r2SCAN+rVV10 predicts that Pt2 Sc7 Te2 [No. 44] (remark: the magnetic order is undecided) has a magnetic moment of 0.06 μ_B/atom.
r²SCAN gives Li1 O2 Yb1 [No. 141] a magnetic moment of 0.25 μ_B/atom.
OFR2 predicts that Co4 Mn1 Nb1 [No. 51] (2 + 2 superlattice) has a magnetic moment of 1.53 μ_B/atom.
MVS predicts that CoV2S6 [C2/m] has a magnetic moment of 0.11 μ_B/atom.
HSE06 gives Ni3Fe [Pmmn] a magnetic moment of 1.38 μ_B/atom. Experimentally, Ni3Fe (Cu3Au type, Pm-3m) has a saturation moment per atom of 1.2 μB (ordered, approximate).
r²SCAN gives Ba2GeSiP4 [P21/m] a magnetic moment of 0.00 μ_B/atom.
r²SCAN predicts that Bi1 Cl1 O2 Sr1 [No. 63] has a magnetic moment of 0.00 μ_B/atom.
r²SCAN predicts that Ba1 Ca5 [No. 189] has a magnetic moment of 0.02 μ_B/atom.
r²SCAN gives Ba2 Bi1 In1 O6 [No. 225] a magnetic moment of 0.00 μ_B/atom.
HSE06 gives PrAgO3 [R-3c] a magnetic moment of 0.36 μ_B/atom.
r2SCAN+U predicts that FePO4 [I41md] has a magnetic moment of 0.00 μ_B/atom.
HSE06 gives Mn3Co4Pb [I4/mmm] a magnetic moment of 2.37 μ_B/atom.
r²SCAN gives C10H8Cl2CuI2N2 [P-1] (+0.5% uniaxial strain along [100]) a magnetic moment of 0.04 μ_B/atom.
r²SCAN predicts that Heusler Ni2TaGa has a magnetic moment of 0.00 μ_B/atom.
r²SCAN gives FeNiSb6 [C2/m] a magnetic moment of 0.00 μ_B/atom.
r²SCAN predicts that Au2 F8 Pd1 [No. 14] has a magnetic moment of 0.00 μ_B/atom.
r2SCAN+U+rVV10 predicts that calcite-type VBO3 has a magnetic moment of 0.40 μ_B/atom. In experiments on it, the saturation moment per atom is 0.362 μB (single crystal, static magnetisation).
r2SCAN+rVV10 predicts that BaSb2O6 [P-31m] has a magnetic moment of 0.00 μ_B/atom.
r2SCAN+U predicts that CaCuMg6O8 [P4/mmm] has a magnetic moment of 0.06 μ_B/atom.
r²SCAN gives Ni12 Si3 Zn1 [No. 123] a magnetic moment of 0.15 μ_B/atom.
r2SCAN+U gives ZnIn2CrF6 [I4/mmm] a magnetic moment of 0.40 μ_B/atom.
HSE06 predicts that O4 Sn1 Zr1 [No. 13] has a magnetic moment of 0.00 μ_B/atom.
r2SCAN+rVV10 predicts that Cr1 Ge1 Se3 [No. 148] has a magnetic moment of 0.60 μ_B/atom.
r²SCAN gives Fe2 Mn2 Ni3 Pt1 [No. 107] (remark: doubtful: it relaxed to a cell whose proportions differ from the given one's by over 8%) a magnetic moment of 2.02 μ_B/atom.